ZrSiO4 (I41/amd): calculated and measured properties

Lattice constant a
- expt.: 6.616 Å (zircon, X-ray diffraction)
- calculated, RPBE: 6.732 Å
- calculated, rev-vdW-DF2: 6.638 Å
- calculated, HSE06 hybrid DFT: 6.616 Å
- calculated, PBE0: 6.613 Å
- calculated, rVV10: 6.68 Å
- calculated, DFT-LDA: 6.564 Å
- calculated, r2SCAN meta-GGA: 6.623 Å
- calculated, GGA-PBEsol: 6.618 Å
- calculated, SCAN: 6.616 Å
- calculated, MS2: 6.626 Å
- calculated, PBE+D3: 6.634 Å
- calculated, revPBE: 6.718 Å
- calculated, GGA-PBE: 6.677 Å
- calculated, vdW-DF3-opt2: 6.63 Å

C33
- expt.: 490.8 GPa (single crystal, 295 K, adiabatic)
- expt.: 489.6 GPa (zircon)
- calculated, GGA-PBEsol: 465.4 GPa
- calculated, PBE0: 492 GPa
- calculated, B3LYP: 471 GPa
- calculated, rigid-ion Morse (force field): 460.3 GPa
- calculated, GGA-PBE: 440 GPa
- calculated, RPBE: 421 GPa
- calculated, r2SCAN+rVV10: 484 GPa
- calculated, PET-OMAD-S (machine-learned potential): 448.8 GPa
- calculated, SCAN: 484 GPa
- calculated, DFT-LDA: 491.8 GPa
- calculated, HSE06+D3: 503 GPa
- calculated, HSE06 hybrid DFT: 492.2 GPa
- calculated, r2SCAN+D4: 484 GPa
- calculated, r2SCAN meta-GGA: 480.3 GPa

C66
- expt.: 48.5 GPa (zircon, single crystal, set iii of three)
- expt.: 48.2 GPa (zircon)
- calculated, PBE0: 49.7 GPa
- calculated, r2SCAN meta-GGA: 49 GPa
- calculated, r2SCAN+D4: 48.9 GPa
- calculated, HSE06 hybrid DFT: 49.7 GPa
- calculated, GGA-PBE: 46.8 GPa
- calculated, DFT-LDA: 46.7 GPa
- calculated, revPBE+D3: 46 GPa
- calculated, revPBE: 47 GPa
- calculated, vdW-DF-cx: 45.8 GPa
- calculated, GGA-PBEsol: 46.3 GPa
- calculated, BLYP: 48 GPa
- calculated, MS2: 46.8 GPa
- calculated, optB86b-vdW: 45.9 GPa
- calculated, PBE+D3: 46.2 GPa

C11
- expt.: 423.7 GPa (ultrasonic pulse superposition and phase comparison)
- calculated, MACE-MPA-0+D3(BJ) (machine-learned potential): 378.2 GPa
- calculated, optB86b-vdW: 402 GPa
- calculated, HSE06 hybrid DFT: 420.2 GPa
- calculated, rev-vdW-DF2: 400 GPa
- calculated, revPBE: 345 GPa
- calculated, GGA-PBEsol: 406.1 GPa
- calculated, DFT-LDA: 437 GPa
- calculated, PBE0: 418 GPa
- calculated, revTPSS: 395 GPa
- calculated, r2SCAN meta-GGA: 418 GPa
- calculated, GGA-PBE: 370 GPa
- calculated, RPBE: 337 GPa
- calculated, HSEsol: 442 GPa
- calculated, rigid-ion Morse (force field): 527.9 GPa

Entropy at 300 K
- expt.: 84.03 J/(mol K) (standard entropy, zircon, 298 K)
- expt.: 84 J/(mol K) (standard entropy, zircon, 298 K)
- expt.: 20.2 cal/(mol K) (standard entropy, zircon, 298 K)
- expt.: 82.52 J/(mol K) (standard entropy, zircon, 298 K)
- calculated, r2SCAN meta-GGA: 83.4 J/(K mol ZrSiO4)
- calculated, GGA-PBEsol: 86.34 J/(K mol ZrSiO4)
- calculated, PET-OMAD-S (machine-learned potential): 87 J/(K mol ZrSiO4)
- calculated, DFT-LDA: 84.24 J/(K mol ZrSiO4)

Young's modulus
- expt.: 230 GPa (zircon, 298 K)
- expt.: 226 GPa (zircon, ceramic, sintered product)
- expt.: 195 GPa (zircon, 298 K)
- expt.: 165 GPa (zircon, ceramic, 298 K)
- calculated, HSE06 hybrid DFT: 278 GPa
- calculated, r2SCANh: 283 GPa
- calculated, PBE0: 279 GPa
- calculated, MS2: 268 GPa
- calculated, rigid-ion Morse (force field): 307.2 GPa
- calculated, GGA-PBE: 251 GPa
- calculated, r2SCAN+D3: 280 GPa
- calculated, vdW-DF-cx: 265 GPa
- calculated, PET-OMAD-S (machine-learned potential): 257.9 GPa
- calculated, GGA-PBEsol: 264.3 GPa
- calculated, BLYP: 245 GPa
- calculated, r2SCAN+D4: 279 GPa
- calculated, r2SCAN meta-GGA: 276 GPa
- calculated, BEEF-vdW: 252 GPa